Simulation summary

crystal & space group & functional & volume [Å³ per atom] & measured \\
\hline
HfBr2 & Fm-3m & MACE-MPA-0 (machine-learned potential) & 24 & - \\
cubic perovskite CsCdBr3 & - & r2SCAN meta-GGA & 34 & volume = 30.28 Å³/atom (diffraction) \\
MnV3O6 & P1 & r²SCAN+U & 10 & - \\
Ta2NiH2 & I4/mmm & r2SCAN meta-GGA & 10 & - \\